| Compound | Symmetry | Case | Functional | Remark | Result | observed |
|---|---|---|---|---|---|---|
| amorphous Ta61Ti26La13 oxide | - | - | r²SCAN+rVV10 | a learned potential made the glass | electronic contribution to the dielectric constant 4.43; zero-frequency dielectric constant 21.2 | - |
| Mg9Ni16O32 | R3, no. 146 | - | r²SCAN+U | - | net magnetic moment μ 0.11 μB per atom | - |
| huntite-type Al3B4O12Tm | - | 300 K | DFT-r2SCAN | - | phonon thermal conductivity in the a direction inside one 100 nm grain 7.2 W/(m·K); phonon thermal conductivity in the b direction inside one 100 nm grain 7.2 W/(m·K); single-grain lattice thermal conductivity κl (c axis, 100 nm grain) 7.3 W/(m·K) | - |
| AgHgZr | Pnma, no. 62 | - | DFT-r2SCAN | - | largest atomic magnetic moment 0.47 Bohr magnetons; magnetic polarization J 0.00 T; modulus of the electron spin polarization P(EF) 0.00 %; energy change from FM to the most stable non-FM ordering -17 meV per magnetic atom | - |
| InLuNi | P-62m, no. 189 | - | MACE-MPA-0 (machine-learned potential) | - | average volume per atom 19.5 A^3/atom | - |
| Ca4GaIr | C2/c, no. 15 | - | DFT-r2SCAN | - | mean atoms-in-molecules (AIM) basin volume for Ca 17.8 Å³; mean atoms-in-molecules (AIM) basin volume for Ir 38.6 Å³; mean atoms-in-molecules (AIM) basin volume for Ga 60.0 Å³ | - |
| CsGdTe3Zn | Cmcm, no. 63 | - | DFT-PBEsol | - | a-axis length 4.369 Å; unit cell dimension c 11.587 Å | a = 4.416, b = 16.715, c = 11.699 Å (153 K, X-ray diffraction, on the paper's own axes) |
| BSe3V | R-3, no. 148 | - | r²SCAN+rVV10 | - | C11 142 GPa; C12 38.6 GPa; C13 23.6 GPa; C33 45.8 GPa; C44 12.7 GPa; C14 -0.1 GPa | - |
| LaIrF7 | P21/c | - | DFT-HSE06 | - | magnitude of the largest Ir magnetic moment within atomic spheres 0.54 Bohr magnetons | - |
| FeN | F-43m, no. 216 | (331) face, half a plane of Fe termination above half a plane of N and Fe, from the bulk band edges | DFT-r2SCAN | - | surface ionization energy 4.22 eV | - |
| BaHgPbSr | F-43m, no. 216 | - | BEEF-vdW | - | G_Hill 17.20 GPa; isotropic Young's modulus in the Voigt–Reuss–Hill (VRH) scheme 41.70 GPa; elastic stiffness coefficient c11 46.90 GPa; elastic stiffness coefficient c12 12.80 GPa; elastic stiffness coefficient c44 17.29 GPa; νH 0.212 | - |
| C22H18CuN10O14S4 | P-1, no. 2 | - | r²SCAN+rVV10 | - | energy above hull (E_hull) 519 meV atom⁻¹; E_coh per atom 4.68 eV atom⁻¹; mass per unit volume 1.88 g/cm³ | - |
| Ga5Ni2Sc5 | C2/m, no. 12 | - | DFT-r2SCAN | - | average volume per atom 17.3 A^3/atom | - |
| Cu2O4Sb2Se2Sr | I4/mmm, no. 139 | - | r²SCAN+rVV10 | - | N_4d(EF) of Sr in states/(eV·Sr atom) 0.017; N_3d(EF) of Cu in states/(eV·Cu atom) 0.41; N_5s(EF) of Sb in states/(eV·Sb atom) 0.13; N_5p(EF) of Sb in states/(eV·Sb atom) 0.073; N_2p(EF) of O in states/(eV·O atom) 0.097; N_4p(EF) of Se in states/(eV·Se atom) 0.77 | - |
| CaF6FeRb2 | I4/mmm, no. 139 | - | r²SCAN+U | - | electron effective mass for density of states calculations 0.91 m₀; electron effective density of states (Nc) at room temperature 2.2e+19 per cm³; energy separation to the next conduction band of the same spin 0.00 eV; energy of the opposite-spin conduction band minimum above the CBM 0.10 eV; mh 35 m₀; valence band DOS mass 17 m₀ | - |
| AlCsP4Si3 | P2_1/m, no. 11 | (001) face | r²SCAN+rVV10 | - | depth of the valence band maximum below the vacuum level in semilocal DFT 1.58 eV; surface electron affinity (semilocal DFT) -0.03 eV | - |
| Pb5Se4Te | I4/mmm, no. 139 | - | DFT-r2SCAN | - | electron effective mass 0.16 m₀ | - |
| In5LaPt | P4/mmm, no. 123 | - | DFT-r2SCAN | - | N_5d(EF) of La in states/(eV·La atom) 0.47; N_4f(EF) of La in states/(eV·La atom) 0.19; N_5d(EF) of Pt in states/(eV·Pt atom) 0.21; N_5s(EF) of In in states/(eV·In atom) 0.077; N_5p(EF) of In in states/(eV·In atom) 0.29 | - |
| Ag2Br2IRb | P2_1/m, no. 11 | - | r²SCAN+rVV10 | - | calculated spin-orbit-corrected direct band-gap energy 2.23 eV | - |
| Ga2Mg | Pbam, no. 55 | - | DFT-r2SCAN | - | ρλ along the worst axis 33.1 ×10⁻¹⁶ Ω m² | - |
| AcCsO2 | P6_3/mmc, no. 194 | - | DFT-PBEsol | doubtful: two programs disagree under PBEsol | optical birefringence (extraordinary minus ordinary) -0.064 | - |
| Ag7MgSb2Zn2 | Cmmm, no. 65 | - | DFT-r2SCAN | - | average partial charge on magnesium by Bader partitioning 1.58 e; average partial charge on silver by Bader partitioning -0.26 e; average partial charge on zinc by Bader partitioning 0.32 e; average partial charge on antimony by Bader partitioning -0.20 e | - |
| Ag2F5Sc | Pnma, no. 62 | - | DFT-r2SCAN | - | Ag-site Vzz -3.21 ×10²¹ V/m²; η of the EFG at Ag 0.85; Sc-site Vzz -2.29 ×10²¹ V/m²; η of the EFG at Sc 0.25; Sc NQCC (absolute value) 12.2 MHz; highest Sc NQR frequency 2.60 MHz | - |
| AuSnV6 | Pm-3, no. 200 | - | DFT-r2SCAN | - | lightness in the CIE L*a*b* color space 80; colour parameter a* -2; CIELAB yellow-blue coordinate b* 1; chroma C* 2 | - |
| ZrPtGe | F-43m | carriers: holes | a model fitted to full electron-phonon transport (PBEsol, on bands fitted to HSE06's, with spin-orbit coupling) | - | optimised power factor S²σ for hole doping (directional mean, model calibrated on full matrix elements) 29 μW/(cm K²) | - |
| ErU2O2S3 | I4/mmm | - | DFT-r2SCAN | - | O-site Vzz 0.95 ×10²¹ V/m²; η of the EFG at O 0.21; O NQCC (absolute value) 0.586 MHz; highest O NQR frequency 0.174 MHz | - |
| Cl4CrLi | Imma, no. 74 | - | r²SCAN+U | - | Li-projected ⟨ωph⟩ 262 1/cm; Cr-projected ⟨ωph⟩ 243 1/cm; Cl-projected ⟨ωph⟩ 191 1/cm | - |
| Cd3MgTe4 | Amm2, no. 38 | - | r²SCAN and r²SCAN+rVV10 | signs depend on the cell's orientation | electronic contribution to the Pockels coefficient r51 -4.02 pm/V; electronic contribution to the Pockels coefficient r13 -3.99 pm/V; electronic contribution to the Pockels coefficient r42 3.84 pm/V; electronic contribution to the Pockels coefficient r23 3.84 pm/V; electronic contribution to the Pockels coefficient r33 0.10 pm/V | - |
| Br8GeSn3 | R-3m, no. 166 | - | r²SCAN+rVV10 shifted to the HSE06 gap | - | n(0) 2.33; optical dielectric constant 5.43; n at 589 nm 2.48; long-wavelength Δn 0.081; refractive-index anisotropy at 589 nm 0.089; photon energy hν at the 1 per micron onset of direct absorption 3.02 eV | - |
| Ba4S3Se | Cmmm, no. 65 | vanadium substituting for Ba, 4j, frac. coords. 0 0.25 0.5 | r²SCAN+rVV10 with HSE06 band edges | - | FWHM at room temperature of the luminescence from hole capture by a centre of charge 0 0.53 eV | - |
| Mg2TiGeN4 | Pmn21 | - | DFT-r2SCAN | - | average volume per atom 12.1 A^3/atom | - |
| WTeCl9 | P-1 | - | r²SCAN+U+rVV10 shifted to the HSE06 gap | - | calculated absorption onset energy minus bandgap 0.23 eV; photon energy hν at the 10 per micron onset of direct absorption 2.79 eV; direct contribution to the absorption coefficient at 589 nm 0.00 per μm; η_max of an ideal 0.5 μm thick solar cell (direct transitions only) 17.0 % | - |